compound & symmetry & system & functional & calculated E_g [eV] & experimental value \\
\hline
BaPtP (barium platinum phosphide) & No. 198 & +3% [111] uniaxial strain, lateral dimensions fixed & GGA-PBEsol & 0.00 & unstrained BaPtP (P213): band gap = 0 eV (a metal, no gap) \\